First-principles data

tetragonal Rb3MnBr7 (P4/mbm, tetragonal) was studied in r2SCAN+U+rVV10, where its average Bader volume of Rb equals 29.6 Å³, its average Bader volume of Mn equals 9.6 Å³ and its average Bader volume of Br equals 38.4 Å³.
orthorhombic LiY4Co3C4 (Fmmm, orthorhombic) was studied in r2SCAN, where its B_0 equals 114 GPa.
coloradoite (mercury telluride) (at 2 GPa) was studied in AM05, where its cell volume per atom equals 33.8 Å³ per atom. Experiment gives HgTe (F-43m) at ambient pressure a volume of 33.70 Å³/atom (diffraction).
trigonal Zn2Mn2Nb2O9 (P-3c1, trigonal) was studied in r2SCAN+U, where its computed minimum vertical gap between the valence and conduction bands equals 2.50 eV.
monoclinic sodium aluminum tungstate (P2/c, monoclinic) was studied in r2SCAN+U, where its magnetic moment per atom equals 0.00 μ_B/atom.
tetragonal BaLa2Cr2O7 (I4/mmm, tetragonal) was studied in r2SCAN+U, where its electron density-of-states effective mass equals 1.1 m_e, its effective density of states for electrons at T = 300 K equals 2.7e+19 per cm³, its gap to the next-higher conduction band in the same spin channel equals 0.32 eV, its m_h equals 3.3 m_e, its density-of-states mass m_d* for holes equals 4.5 m_e and its effective density of states in the valence band at 300 K equals 2.4e+20 per cm³.
orthorhombic TaRh2Au (Pmmn, orthorhombic) was studied in r2SCAN, where its imaginary part of the interband dielectric function at 0.5 eV equals 47, its imaginary part of the interband dielectric function at 0.75 eV equals 54, its imaginary part of the interband dielectric function at 1 eV equals 46, its imaginary part of the interband dielectric function at 1.25 eV equals 34, its imaginary part of the interband dielectric function at 1.5 eV equals 30 and its imaginary part of the interband dielectric function at 2 eV equals 28.
Within LDA, wurtzite magnesium telluride (P63mc, hexagonal) is found to have an electron effective mass m* of 0.16 m_e.